First-principles data

Mobile holes (h⁺) in In2 S5 Te1 (P1) was studied in HSE06 with spin–orbit coupling, where its peak τ-scaled power factor σS²/τ at room temperature equals 16 ×10¹⁰ W/(m K² s), its peak τ-scaled power factor σS²/τ at 600 K equals 27 ×10¹⁰ W/(m K² s) and its peak τ-scaled power factor σS²/τ at 900 K equals 31 ×10¹⁰ W/(m K² s).

Within r²SCAN, Ca2Ni3CuAs4 (P-4m2) is found to have an unscreened Drude plasma energy of 4.07 eV, a minimum Drude plasma frequency over polarization directions of 3.28 eV, a lowest plasmon energy ħω_pl of 16.31 eV, a plasmonic quality factor −ε1/ε2 at 633 nm of 0.68, a solar absorptance of an opaque sample of 43 % and a visible light transmittance of a 10 nm film of 56 %.

NiSi2(111) contact to Si(111) in the type-A epitaxial orientation, with boron substituted for silicon at the interface (1.95×10¹⁴/cm²) was studied in r²SCAN (remark: a lone dopant may differ; an idealized interface; this method failed its lab check), where its solute segregation energy ΔE_seg referenced to a bulk-like site in Si equals -0.25 eV, its segregation energy from bulk NiSi2 equals -0.69 eV and its impurity energy in bulk NiSi2 relative to bulk silicon equals 0.45 eV.

Within r²SCAN, Ir2 Rh5 Zn1 (I4/mmm) is found to have an avg. Bader charge (Rh) of -0.07 e, an avg. Bader charge (Ir) of -0.07 e and an avg. Bader charge (Zn) of 0.50 e.

H4 K1 Pt2 Rb3 (P-4m2) was studied in r2SCAN+D3(BJ)-ATM, where its static dielectric constant ε0 equals 6.4.

In experiments on CaCO3 (R-3c), the refractive index is 1.63 (powder, filler pigment), the electronic permittivity is 2.63 (in the basal plane, infrared reflectance) and the size of the birefringence is 0.172 (calcite, optically negative). Within r2SCAN shifted to the HSE06 gap, calcite CaCO3 (R-3c) is found to have a static refractive index n(0) of 1.61, an electronic part of the relative permittivity (εel) of 2.60, a refractive index at a wavelength of 589 nm of 1.63, a birefringence in the long-wavelength limit of 0.158, a double refraction for 589 nm light of 0.165 and an Abbe number (νd) of 67.

Within HSE, Al1 Cu1 Mn2 Te4 (I-42m) is found to have a computed Eg of 2.41 eV.

Within r2SCAN with spin–orbit coupling, mobile holes (h⁺) in Al1 H6 Li3 (R-3) is found to have a Seebeck coefficient α for a doping density of 1e+18/cm³ at room temperature of 670 uV/K, a Seebeck coefficient α for a doping density of 1e+19/cm³ at room temperature of 472 uV/K, a Seebeck coefficient α for a doping density of 1e+20/cm³ at room temperature of 276 uV/K and a Seebeck coefficient α for a doping density of 1e+21/cm³ at room temperature of 101 uV/K.

Cl1 Cs1 Li2 Te1 (I4mm) was studied in r2SCAN+rVV10, where its energy spacing of the two uppermost valence bands equals 0.12 eV.

hexagonal BN(0001) covered by CdTe(110) was studied in r2SCAN+rVV10, where its W_sep equals 0.20 J m⁻², its shortest interatomic distance across the interface equals 3.52 Å and its interface dipole potential equals 0.19 eV.

A vacancy on the Al sublattice in Ag1 Al1 Mg2 Se4 (I-42m) (at the chemical potential limit most favorable to the defect) was studied in r2SCAN+rVV10 with HSE06 band edges (remark: further charges may be stable), where its energy of formation for net charge +3 with the electron chemical potential at the VBM equals 1.85 eV, its energy of formation for net charge +2 with the electron chemical potential at the VBM equals 1.81 eV, its energy of formation for net charge +1 with the electron chemical potential at the VBM equals 1.81 eV, its energy of formation for net charge 0 with the electron chemical potential at the VBM equals 2.76 eV, its energy of formation for net charge -1 with the electron chemical potential at the VBM equals 4.13 eV and its energy of formation for net charge -2 with the electron chemical potential at the VBM equals 5.70 eV.

Within r²SCAN, Sr2FeHfO6 (Fm-3m) is found to have a mean local plus induced spin moment per Fe atom of 3.97 μB.

Within r²SCAN, Ba2 Cl1 I1 Se1 (P3m1) is found to have a r²SCAN bandgap excluding SOC of 3.52 eV.

Electron transport in Cd2 Se3 Zn1 (Imm2) was studied in HSE06 with spin–orbit coupling, where its Seebeck coefficient α for a doping density of 1e+18/cm³ at room temperature equals -226 uV/K and its Seebeck coefficient α for a doping density of 1e+19/cm³ at room temperature equals -77 uV/K.

Within r²SCAN, NdAuSb (P63/mmc) is found to have a principal EFG component Vzz at the Sb site of -11.3 ×10²¹ V/m², an EFG asymmetry parameter η at the Sb site of 0.00, an abs(CQ) for Sb of 148 MHz and a highest Sb NQR frequency of 44.5 MHz.

rock-salt SnTe was studied in r²SCAN, where its magnetic moment per atom equals 0.00 μB/atom.

Within r2SCAN+rVV10, CsPTeSe3 (C2/m) is found to have an avg. Bader charge (Cs) of 0.80 e, an avg. Bader charge (P) of 0.42 e, an avg. Bader charge (Te) of 0.16 e and an avg. Bader charge (Se) of -0.46 e.

CsTa2(P3O10)(PO4)2 (P-1) was studied in r²SCAN, where its energy above the convex hull equals 0.0 meV atom⁻¹, its cohesive energy (E_coh) equals 5.84 eV atom⁻¹, its density ρ equals 3.85 g/cm3 and its SOC-corrected formation energy equals -2.584 eV atom⁻¹.

an a-Si0.9Hf0.1O2 gate dielectric on 4H-SiC was studied in r2SCAN with hybrid band edges (remark: a learned potential made the glass; this method failed a lab check: barrier for electrons), where its conduction band lineup (insulator measured from the semiconductor) equals 2.43 eV.

Within HSE, Ag2 Au1 Zn1 (I-4m2) is found to have a V/N of 16.8 Å3/atom.

Cu1 Ga4 Pd1 Sr2 (Amm2) was studied in r²SCAN, where its real part of the dielectric constant at a wavelength of 633 nm equals -4.5 and its ε″(633 nm) equals 11.

Within r2SCAN+rVV10, K3 Po1 S2 (P-62m) is found to have a bare plasma frequency ωpl of 2.66 eV, a r.m.s. Fermi speed of 5.90 ×10⁵ m/s, an interconnect figure of merit ρλ of 83.3 ×10⁻¹⁶ Ω m², a minimum plasma frequency of 0.14 eV, a max. plasma freq. of 4.60 eV and a figure of merit ρλ along the optimal transport axis of 28.5 ×10⁻¹⁶ Ω m².

Cr1 Pd5 Te1 (P4/mmm) was studied in r²SCAN, where its bulk modulus equals 142 GPa.

Within r²SCAN, Ag1 S1 Y2 (Cmcm) is found to have a superconducting pairing gap of 0.026 meV, a London length λL of 68 nm, a superconducting coherence length of 2600 nm, a Sommerfeld constant γ including the electron-phonon factor (1 + λ) of 6.7 mJ/(K² mol of formula units), a N_↑(EF) + N_↓(EF) of 0.51 per eV per atom and a free-carrier plasma frequency of 3.4 eV.